compound & symmetry & experiment & functional & remark & result \\
\hline
Sr2LuSbO6 & C2/m & - & r2SCAN & without LO-TO splitting & top zone-centre optical mode 765 cm-1 \\
Mg2NiGa & P6_3/mmc, no. 194 & - & r2SCAN & - & CIE L* 81; CIE a* 4; CIELAB b* 9; chroma in the CIE L*a*b* colour space 10 \\
CoPd7 & Fm-3m, no. 225 & - & EAM (force field) & without LO-TO splitting & top zone-centre optical mode 230 cm-1 \\
NaBrO2·3H2O & P-1, no. 2 & - & r2SCAN+rVV10 & - & average Bader volume of Na 8.1 Å³; average Bader volume of H 1.8 Å³; average Bader volume of Br 24.6 Å³; average Bader volume of O 17.7 Å³ \\
Ba2NiAlN3 & P-1 & - & r2SCAN & - & V/N 19.1 A^3/atom \\
CaFeSnF6 & P4_2nm, no. 102 & - & r2SCAN+U & - & formation energy relative to the convex hull 102 meV per atom; mass density 3.86 g/cm3; heat of formation with spin-orbit effects included -2.969 eV per atom \\
Pb4SnS5 & I4/mmm, no. 139 & Pb0.8Sn0.2S (alloy, Pnma): band gap 1.22 eV (295 K, diffuse reflectance) & HSE06 & - & calculated bandgap energy 0.45 eV \\
Be4PoTe3 & P-43m, no. 215 & - & HSE06+D3 & - & V/N 21.8 A^3/atom \\